Experimental results

formula	cell volume (measured) [Å³]
Ti3P (ε1 type, P42/n, Z = 8, Guinier powder XRD)	494
Nb14S5 (Pnma, 76 atoms per cell, diffraction)	1230
PuB12 (fcc, Fm-3m, Z = 4)	419
Pb (fcc, Fm-3m, 4 atoms per cell)	118
V (bcc, Im-3m, 2 atoms per cell, calcium-reduced metal)	28
Co2ZrSn (Fm-3m, 16 atoms per cell, 298 K)	244
C3H5ON (P-1, 40 atoms per cell, diffraction)	335
Ba3Bi2TeO9 (P-3c1, Z = 2, diffraction)	492